TiB (Pnma): calculated and measured properties

Band gap: calculated: optB86b-vdW 0.00 eV; WC 0.00 eV; LAK 0.00 eV; PBEsol+SOC 0.00 eV; rVV10 0.00 eV; rev-vdW-DF2 0.00 eV; DFT (PBE) 0.00 eV; r2SCAN+D3(BJ) 0.00 eV; MVS 0.00 eV; DFT-LDA 0.00 eV; HSE06 hybrid DFT 0.00 eV; DFT (PBEsol) 0.00 eV; PBE+rVV10L 0.00 eV; r2SCAN meta-GGA 0.00 eV | lab: 0 eV (a metal, no gap)
Debye temperature: calculated: DFT (PBEsol) 978.5 K; HSE06 hybrid DFT 1021 K; PET-MAD-S 1.6 (machine-learned potential) 865.7 K; PET-OMAD-S (machine-learned potential) 885.4 K; r2SCAN meta-GGA 985.6 K | lab: 662 K (calorimetric, traces of TiB2, low-temperature specific heat)
Formation energy: calculated: vdW-DF-cx -0.887 eV/atom; AM05 -0.888 eV/atom; optB86b-vdW -0.865 eV/atom; SevenNet-0 (machine-learned potential) -0.899 eV/atom; DFT (PBE) -0.842 eV/atom; HSEsol -0.958 eV/atom; PBE+D3 -0.897 eV/atom; DFT (PBEsol) -0.887 eV/atom; HSE06 hybrid DFT -0.92 eV/atom; MS2 -0.845 eV/atom; SCAN -0.874 eV/atom; BEEF-vdW, with its ensemble's spread -0.838 eV/atom; r2SCAN+rVV10 -0.908 eV/atom; DFT-LDA -0.896 eV/atom | lab: -160 kJ/mol, or -0.829 eV/atom (formation enthalpy, 298 K)
Volume: calculated: DFT (PBE) 10.66 Å³/atom; RPBE 10.86 Å³/atom; BEEF-vdW 10.62 Å³/atom; PBE0 10.43 Å³/atom; MACE-MPA-0 (a learned potential that was trained on PBE), at its own relaxed structure and not DFT's 10.47 Å³/atom; PET-MAD-S 1.6 (machine-learned potential) 10.64 Å³/atom; vdW-DF2 11 Å³/atom; r2SCAN meta-GGA 10.59 Å³/atom; DFT (PBEsol) 10.4 Å³/atom; HSE06 hybrid DFT 10.45 Å³/atom; B3LYP 10.66 Å³/atom; rVV10 10.69 Å³/atom; HSEsol 10.28 Å³/atom; DFT-LDA 10.16 Å³/atom | lab: 10.67 Å³/atom (diffraction)